At the PBEsol on HSE06 bands with spin–orbit coupling level, AlB2N3 in I-4m2 shows a spherically averaged electron mobility μn (300 K) of 540.6 cm²/(V s), an electron mobility in the ab plane at room temperature of 492.6 cm²/(V s), a c-axis electron mobility μn (300 K) of 636.8 cm²/(V s), an electron mobility (strain-plane average, 300 K) of 492.6 cm²/(V s), an electron mobility perpendicular to the strained plane at room temperature of 636.8 cm²/(V s) and a hole mobility μh at room temperature (averaged over directions) of 80.53 cm²/(V s).
When CdS (F-43m) is measured, the electron mobility is 20 cm²/(V s) (sphalerite). When CdS (wurtzite, P63mc) is measured, the hole mobility is 50 cm²/(V s) (300 K). According to PBEsol on HSE06 bands with spin–orbit coupling, zinc-blende cadmium(II) sulfide in F4̄3m, cubic has a spherically averaged electron mobility μn (300 K) of 385.5 cm²/(V s) and a hole mobility μh at room temperature (averaged over directions) of 29.29 cm²/(V s).
In experiments on unstrained GaAs (F-43m), the hole mobility is 400 cm²/(V s) (300 K, handbook's upper value for pure samples). In experiments on unstrained GaAs (cubic, F-43m), the electron mobility is 8500 cm²/(V s) (300 K). At the PBEsol on HSE06 bands with spin–orbit coupling level, gallium(III) arsenide (+3% isotropic strain within the (001) plane) shows a spherically averaged electron mobility μn (300 K) of 11420 cm²/(V s), an electron mobility (strain-plane average, 300 K) of 10850 cm²/(V s), an electron mobility perpendicular to the strained plane at room temperature of 12570 cm²/(V s), a hole mobility μh at room temperature (averaged over directions) of 1283 cm²/(V s), a μh (strain-plane average, 300 K) of 796.2 cm²/(V s) and an out-of-plane hole mobility at room temperature (normal to the strain plane) of 2256 cm²/(V s).
According to PBEsol on HSE06 bands with spin–orbit coupling, RbYS₂ in R3̄m, rhombohedral has a spherically averaged electron mobility μn (300 K) of 34.98 cm²/(V s), an electron mobility in the ab plane at room temperature of 38.31 cm²/(V s) and a c-axis electron mobility μn (300 K) of 28.33 cm²/(V s).
According to PBEsol on HSE06 bands with spin–orbit coupling, AlBN₂ in Cm, monoclinic (-1% isotropic strain within the (001) plane) has a spherically averaged electron mobility μn (300 K) of 145.8 cm²/(V s), an electron mobility (strain-plane average, 300 K) of 165.4 cm²/(V s) and an electron mobility perpendicular to the strained plane at room temperature of 106.5 cm²/(V s).
Experimentally, AlSb (F-43m) has an electron mobility of 200 cm²/(V s) (cubic, 300 K) and a hole mobility of 420 cm²/(V s) (300 K, pure). According to PBEsol on HSE06 bands with spin–orbit coupling, AlSb in F-43m has a spherically averaged electron mobility μn (300 K) of 344.9 cm²/(V s) and a hole mobility μh at room temperature (averaged over directions) of 466.8 cm²/(V s).
At the PBEsol on HSE06 bands with spin–orbit coupling level, InGaAlN₃ in P3m1, trigonal shows a spherically averaged electron mobility μn (300 K) of 1194 cm²/(V s), an electron mobility in the ab plane at room temperature of 1110 cm²/(V s), a c-axis electron mobility μn (300 K) of 1362 cm²/(V s), an electron mobility (strain-plane average, 300 K) of 1110 cm²/(V s), an electron mobility perpendicular to the strained plane at room temperature of 1362 cm²/(V s) and a hole mobility μh at room temperature (averaged over directions) of 29.25 cm²/(V s).
According to PBEsol on HSE06 bands with spin–orbit coupling, rock-salt BaS in Fm-3m (-1% biaxial strain in the (001) plane) has a spherically averaged electron mobility μn (300 K) of 42.94 cm²/(V s), an electron mobility (strain-plane average, 300 K) of 42.75 cm²/(V s) and an electron mobility perpendicular to the strained plane at room temperature of 43.33 cm²/(V s).
At the PBEsol on HSE06 bands with spin–orbit coupling level, rhombohedral aluminium carbide shows a spherically averaged electron mobility μn (300 K) of 248.7 cm²/(V s), an electron mobility in the ab plane at room temperature of 310.2 cm²/(V s), a c-axis electron mobility μn (300 K) of 125.8 cm²/(V s), a hole mobility μh at room temperature (averaged over directions) of 22.30 cm²/(V s), an in-plane (ab) hole mobility at room temperature of 28.09 cm²/(V s) and a mobility of holes in the c direction at room temperature of 10.74 cm²/(V s).
Experimentally, unstrained InP (sphalerite, F-43m) has an electron mobility of 4600 cm²/(V s) (298 K). Experimentally, unstrained InP (zincblende, F-43m) has a hole mobility of 0.015 m²/(V s) (298 K). At the PBEsol on HSE06 bands with spin–orbit coupling level, zinc-blende InP in F-43m (+0.75% biaxial strain in the (111) plane) shows a spherically averaged electron mobility μn (300 K) of 3817 cm²/(V s), an electron mobility (strain-plane average, 300 K) of 3846 cm²/(V s), an electron mobility perpendicular to the strained plane at room temperature of 3761 cm²/(V s), a hole mobility μh at room temperature (averaged over directions) of 234.4 cm²/(V s), a μh (strain-plane average, 300 K) of 112.4 cm²/(V s) and an out-of-plane hole mobility at room temperature (normal to the strain plane) of 478.5 cm²/(V s).
Experiment gives unstrained ZnO (wurtzite, P63mc) an electron mobility of 200 cm²/(V s) (bulk). According to PBEsol on HSE06 bands with spin–orbit coupling, B3 zinc(II) oxide (-1.5% uniaxial deformation along [111]) has a spherically averaged electron mobility μn (300 K) of 305.3 cm²/(V s), a μn (∥ stress, 300 K) of 292.9 cm²/(V s) and a μn (⊥ stress, avg., 300 K) of 311.4 cm²/(V s).